Simulation summary

With r2SCAN meta-GGA, we obtain for ZrRhP in Pnma, #62 a C<sub>V</sub> at 50 K of 12.9 J/(mol K), a C<sub>V</sub> at 100 K of 37.5 J/(mol K), a C<sub>V</sub> at 200 K of 60.3 J/(mol K), a C<sub>V</sub> at 298 K of 67.5 J/(mol K), a C<sub>V</sub> at 600 K of 72.9 J/(mol K) and a C<sub>V</sub> at 1000 K of 74.1 J/(mol K).
With r2SCAN+rVV10, we obtain for Tl<sub>2</sub>CdGeTe<sub>4</sub> in I-42m, #121 a C<sub>V</sub> at 50 K of 126.4 J/(mol K), a C<sub>V</sub> at 100 K of 169.6 J/(mol K), a C<sub>V</sub> at 200 K of 190.4 J/(mol K), a C<sub>V</sub> at 298 K of 195.2 J/(mol K), a C<sub>V</sub> at 600 K of 198.4 J/(mol K) and a C<sub>V</sub> at 1000 K of 199.2 J/(mol K).
Calculations on RuAl6 in Cmcm with r2SCAN meta-GGA yield a C<sub>V</sub> at 50 K of 24.5 J/(mol K), a C<sub>V</sub> at 100 K of 77.0 J/(mol K), a C<sub>V</sub> at 200 K of 134.4 J/(mol K), a C<sub>V</sub> at 298 K of 154.0 J/(mol K), a C<sub>V</sub> at 600 K of 169.4 J/(mol K) and a C<sub>V</sub> at 1000 K of 172.9 J/(mol K).
Calculations on Y<sub>2</sub>Ag<sub>2</sub>Te<sub>3</sub>Se in Cm, #8 with r2SCAN+rVV10 yield a C<sub>V</sub> at 50 K of 104.0 J/(mol K), a C<sub>V</sub> at 100 K of 162.4 J/(mol K), a C<sub>V</sub> at 200 K of 188.8 J/(mol K), a C<sub>V</sub> at 298 K of 194.4 J/(mol K), a C<sub>V</sub> at 600 K of 198.4 J/(mol K) and a C<sub>V</sub> at 1000 K of 199.2 J/(mol K).
Calculations on half-Heusler ZrNiGe in F-43m with r2SCAN meta-GGA yield a C<sub>V</sub> at 50 K of 12.3 J/(mol K), a C<sub>V</sub> at 100 K of 40.8 J/(mol K), a C<sub>V</sub> at 200 K of 63.3 J/(mol K), a C<sub>V</sub> at 298 K of 69.3 J/(mol K), a C<sub>V</sub> at 600 K of 73.5 J/(mol K) and a C<sub>V</sub> at 1000 K of 74.4 J/(mol K).
With r2SCAN+rVV10, we obtain for Ag2HgGeTe2S2 in C2 a C<sub>V</sub> at 50 K of 93.6 J/(mol K), a C<sub>V</sub> at 100 K of 143.2 J/(mol K), a C<sub>V</sub> at 200 K of 179.2 J/(mol K), a C<sub>V</sub> at 298 K of 189.6 J/(mol K), a C<sub>V</sub> at 600 K of 196.8 J/(mol K) and a C<sub>V</sub> at 1000 K of 198.4 J/(mol K).
With r2SCAN meta-GGA, we obtain for Tb<sub>3</sub>FeAlS<sub>7</sub> in P6<sub>3</sub>, #173 a C<sub>V</sub> at 50 K of 73 J/(mol K), a C<sub>V</sub> at 100 K of 162 J/(mol K), a C<sub>V</sub> at 200 K of 244 J/(mol K), a C<sub>V</sub> at 298 K of 271 J/(mol K), a C<sub>V</sub> at 600 K of 292 J/(mol K) and a C<sub>V</sub> at 1000 K of 296 J/(mol K).
With r2SCAN meta-GGA, we obtain for titanium diphosphide (TiP2) in Pnma, #62 a C<sub>V</sub> at 50 K of 4.2 J/(mol K), a C<sub>V</sub> at 100 K of 24.6 J/(mol K), a C<sub>V</sub> at 200 K of 53.7 J/(mol K), a C<sub>V</sub> at 298 K of 63.9 J/(mol K), a C<sub>V</sub> at 600 K of 72.0 J/(mol K) and a C<sub>V</sub> at 1000 K of 73.8 J/(mol K).
Calculations on In<sub>2</sub>F<sub>3</sub> in C2/m, #12 with r2SCAN meta-GGA yield a C<sub>V</sub> at 50 K of 40.5 J/(mol K), a C<sub>V</sub> at 100 K of 75.0 J/(mol K), a C<sub>V</sub> at 200 K of 105.0 J/(mol K), a C<sub>V</sub> at 298 K of 115.0 J/(mol K), a C<sub>V</sub> at 600 K of 122.0 J/(mol K) and a C<sub>V</sub> at 1000 K of 123.5 J/(mol K).
With r2SCAN meta-GGA, we obtain for SrRh2 in Fd-3m a C<sub>V</sub> at 50 K of 31.5 J/(mol K), a C<sub>V</sub> at 100 K of 57.9 J/(mol K), a C<sub>V</sub> at 200 K of 69.9 J/(mol K), a C<sub>V</sub> at 298 K of 72.6 J/(mol K), a C<sub>V</sub> at 600 K of 74.4 J/(mol K) and a C<sub>V</sub> at 1000 K of 74.7 J/(mol K).
Calculations on Ba<sub>3</sub>Sr<sub>2</sub>CaO<sub>6</sub> in C2/m, #12 with r2SCAN meta-GGA yield a C<sub>V</sub> at 50 K of 76 J/(mol K), a C<sub>V</sub> at 100 K of 169 J/(mol K), a C<sub>V</sub> at 200 K of 248 J/(mol K), a C<sub>V</sub> at 298 K of 274 J/(mol K), a C<sub>V</sub> at 600 K of 293 J/(mol K) and a C<sub>V</sub> at 1000 K of 296 J/(mol K).
With r2SCAN+U, we obtain for CuMnO<sub>3</sub> in P-1, #2 a C<sub>V</sub> at 50 K of 8.5 J/(mol K), a C<sub>V</sub> at 100 K of 30.0 J/(mol K), a C<sub>V</sub> at 200 K of 69.5 J/(mol K), a C<sub>V</sub> at 298 K of 92.0 J/(mol K), a C<sub>V</sub> at 600 K of 114.5 J/(mol K) and a C<sub>V</sub> at 1000 K of 121.0 J/(mol K).
With r2SCAN+U, we obtain for Sr<sub>2</sub>MnTiO<sub>6</sub> in Fm-3m, #225 a C<sub>V</sub> at 50 K of 27 J/(mol K), a C<sub>V</sub> at 100 K of 82 J/(mol K), a C<sub>V</sub> at 200 K of 159 J/(mol K), a C<sub>V</sub> at 298 K of 196 J/(mol K), a C<sub>V</sub> at 600 K of 233 J/(mol K) and a C<sub>V</sub> at 1000 K of 243 J/(mol K).
Calculations on Mg3Se2S in Immm with r2SCAN meta-GGA yield a C<sub>V</sub> at 50 K of 31.8 J/(mol K), a C<sub>V</sub> at 100 K of 87.0 J/(mol K), a C<sub>V</sub> at 200 K of 127.8 J/(mol K), a C<sub>V</sub> at 298 K of 139.2 J/(mol K), a C<sub>V</sub> at 600 K of 147.0 J/(mol K) and a C<sub>V</sub> at 1000 K of 148.8 J/(mol K).
With r2SCAN+rVV10, we obtain for C7H7CaNO6 in C2/c a C<sub>V</sub> at 50 K of 53 J/(mol K), a C<sub>V</sub> at 100 K of 110 J/(mol K), a C<sub>V</sub> at 200 K of 187 J/(mol K), a C<sub>V</sub> at 298 K of 249 J/(mol K), a C<sub>V</sub> at 600 K of 372 J/(mol K) and a C<sub>V</sub> at 1000 K of 447 J/(mol K).
Calculations on Zr3Ta2C5 in R-3m with r2SCAN meta-GGA yield a C<sub>V</sub> at 50 K of 26 J/(mol K), a C<sub>V</sub> at 100 K of 75 J/(mol K), a C<sub>V</sub> at 200 K of 144 J/(mol K), a C<sub>V</sub> at 298 K of 186 J/(mol K), a C<sub>V</sub> at 600 K of 230 J/(mol K) and a C<sub>V</sub> at 1000 K of 242 J/(mol K).
With r2SCAN+rVV10, we obtain for Pd<sub>3</sub>V<sub>2</sub>S<sub>8</sub> in P-3m1, #164 a C<sub>V</sub> at 50 K of 77 J/(mol K), a C<sub>V</sub> at 100 K of 157 J/(mol K), a C<sub>V</sub> at 200 K of 246 J/(mol K), a C<sub>V</sub> at 298 K of 282 J/(mol K), a C<sub>V</sub> at 600 K of 312 J/(mol K) and a C<sub>V</sub> at 1000 K of 320 J/(mol K).
With r2SCAN meta-GGA, we obtain for BaSrHfZrO<sub>6</sub> in P2<sub>1</sub>, #4 a C<sub>V</sub> at 50 K of 47 J/(mol K), a C<sub>V</sub> at 100 K of 108 J/(mol K), a C<sub>V</sub> at 200 K of 176 J/(mol K), a C<sub>V</sub> at 298 K of 207 J/(mol K), a C<sub>V</sub> at 600 K of 236 J/(mol K) and a C<sub>V</sub> at 1000 K of 244 J/(mol K).
As measured, La(OH)3 (P63/m) has a heat capacity of 117.4 J/(mol K) (298.15 K, adiabatic calorimetry). Calculations on hexagonal lanthanum trihydroxide (La(OH)3) with r2SCAN meta-GGA yield a C<sub>V</sub> at 50 K of 17.5 J/(mol K), a C<sub>V</sub> at 100 K of 49.0 J/(mol K), a C<sub>V</sub> at 200 K of 93.8 J/(mol K), a C<sub>V</sub> at 298 K of 116.2 J/(mol K), a C<sub>V</sub> at 600 K of 139.3 J/(mol K) and a C<sub>V</sub> at 1000 K of 149.1 J/(mol K).
Calculations on BaSrSiS<sub>4</sub> in P2<sub>1</sub>/m, #11 with r2SCAN+rVV10 yield a C<sub>V</sub> at 50 K of 51.8 J/(mol K), a C<sub>V</sub> at 100 K of 98.7 J/(mol K), a C<sub>V</sub> at 200 K of 139.3 J/(mol K), a C<sub>V</sub> at 298 K of 155.4 J/(mol K), a C<sub>V</sub> at 600 K of 168.7 J/(mol K) and a C<sub>V</sub> at 1000 K of 172.2 J/(mol K).
With r2SCAN+rVV10, we obtain for AgAlTeS in Cc a C<sub>V</sub> at 50 K of 36.4 J/(mol K), a C<sub>V</sub> at 100 K of 60.4 J/(mol K), a C<sub>V</sub> at 200 K of 82.8 J/(mol K), a C<sub>V</sub> at 298 K of 91.2 J/(mol K), a C<sub>V</sub> at 600 K of 97.2 J/(mol K) and a C<sub>V</sub> at 1000 K of 98.8 J/(mol K).
With r2SCAN meta-GGA, we obtain for hexagonal yttrium oxide sulfide (Y2O2S) in P-3m1, #164 a C<sub>V</sub> at 50 K of 13.5 J/(mol K), a C<sub>V</sub> at 100 K of 46.0 J/(mol K), a C<sub>V</sub> at 200 K of 87.5 J/(mol K), a C<sub>V</sub> at 298 K of 104.5 J/(mol K), a C<sub>V</sub> at 600 K of 119.0 J/(mol K) and a C<sub>V</sub> at 1000 K of 122.5 J/(mol K).
Calculations on clathrate-I Ba<sub>4</sub>Au<sub>3</sub>Si<sub>20</sub> with r2SCAN meta-GGA yield a C<sub>V</sub> at 50 K of 159 J/(mol K), a C<sub>V</sub> at 100 K of 319 J/(mol K), a C<sub>V</sub> at 200 K of 513 J/(mol K), a C<sub>V</sub> at 298 K of 589 J/(mol K), a C<sub>V</sub> at 600 K of 651 J/(mol K) and a C<sub>V</sub> at 1000 K of 664 J/(mol K).
Calculations on Y3ReO7 in C2221 with r2SCAN meta-GGA yield a C<sub>V</sub> at 50 K of 32 J/(mol K), a C<sub>V</sub> at 100 K of 91 J/(mol K), a C<sub>V</sub> at 200 K of 174 J/(mol K), a C<sub>V</sub> at 298 K of 216 J/(mol K), a C<sub>V</sub> at 600 K of 256 J/(mol K) and a C<sub>V</sub> at 1000 K of 267 J/(mol K).
Calculations on copper silver sulfide (AgCuS) in Pnma, #62 with r2SCAN meta-GGA yield a C<sub>V</sub> at 50 K of 34.2 J/(mol K), a C<sub>V</sub> at 100 K of 51.3 J/(mol K), a C<sub>V</sub> at 200 K of 65.7 J/(mol K), a C<sub>V</sub> at 298 K of 70.5 J/(mol K), a C<sub>V</sub> at 600 K of 73.5 J/(mol K) and a C<sub>V</sub> at 1000 K of 74.4 J/(mol K).
Calculations on ZrSnTe in P4/nmm with r2SCAN meta-GGA yield a C<sub>V</sub> at 50 K of 27.3 J/(mol K), a C<sub>V</sub> at 100 K of 54.9 J/(mol K), a C<sub>V</sub> at 200 K of 69.0 J/(mol K), a C<sub>V</sub> at 298 K of 72.0 J/(mol K), a C<sub>V</sub> at 600 K of 74.1 J/(mol K) and a C<sub>V</sub> at 1000 K of 74.7 J/(mol K).
Experimentally, MnSiO3 (P-1) has a heat capacity of 20.66 cal/(mol K) (298 K, crystalline). Calculations on rhodonite (manganese(II) metasilicate) (MnSiO3) in P-1, #2 with r2SCAN+U yield a C<sub>V</sub> at 50 K of 12.5 J/(mol K), a C<sub>V</sub> at 100 K of 35.5 J/(mol K), a C<sub>V</sub> at 200 K of 67.0 J/(mol K), a C<sub>V</sub> at 298 K of 85.0 J/(mol K), a C<sub>V</sub> at 600 K of 110.0 J/(mol K) and a C<sub>V</sub> at 1000 K of 118.5 J/(mol K).
Calculations on LiBeAs in P4/nmm, #129 with r2SCAN meta-GGA yield a C<sub>V</sub> at 50 K of 9.3 J/(mol K), a C<sub>V</sub> at 100 K of 28.8 J/(mol K), a C<sub>V</sub> at 200 K of 53.4 J/(mol K), a C<sub>V</sub> at 298 K of 63.3 J/(mol K), a C<sub>V</sub> at 600 K of 71.7 J/(mol K) and a C<sub>V</sub> at 1000 K of 73.5 J/(mol K).
With r2SCAN+rVV10, we obtain for Rb<sub>2</sub>Te<sub>2</sub> in Pbam, #55 a C<sub>V</sub> at 50 K of 68.4 J/(mol K), a C<sub>V</sub> at 100 K of 89.2 J/(mol K), a C<sub>V</sub> at 200 K of 96.8 J/(mol K), a C<sub>V</sub> at 298 K of 98.4 J/(mol K), a C<sub>V</sub> at 600 K of 99.6 J/(mol K) and a C<sub>V</sub> at 1000 K of 99.6 J/(mol K).
With r2SCAN meta-GGA, we obtain for HfZrN<sub>2</sub> in P6<sub>3</sub>/mmc, #194 a C<sub>V</sub> at 50 K of 10.4 J/(mol K), a C<sub>V</sub> at 100 K of 30.8 J/(mol K), a C<sub>V</sub> at 200 K of 60.4 J/(mol K), a C<sub>V</sub> at 298 K of 76.8 J/(mol K), a C<sub>V</sub> at 600 K of 92.8 J/(mol K) and a C<sub>V</sub> at 1000 K of 97.2 J/(mol K).
With r2SCAN meta-GGA, we obtain for AgAlCr4S8 in F-43m a C<sub>V</sub> at 50 K of 49 J/(mol K), a C<sub>V</sub> at 100 K of 144 J/(mol K), a C<sub>V</sub> at 200 K of 262 J/(mol K), a C<sub>V</sub> at 298 K of 305 J/(mol K), a C<sub>V</sub> at 600 K of 337 J/(mol K) and a C<sub>V</sub> at 1000 K of 344 J/(mol K).
With r2SCAN meta-GGA, we obtain for hexagonal La2O2S in P-3m1 a C<sub>V</sub> at 50 K of 22.5 J/(mol K), a C<sub>V</sub> at 100 K of 59.5 J/(mol K), a C<sub>V</sub> at 200 K of 97.0 J/(mol K), a C<sub>V</sub> at 298 K of 110.0 J/(mol K), a C<sub>V</sub> at 600 K of 120.5 J/(mol K) and a C<sub>V</sub> at 1000 K of 123.5 J/(mol K).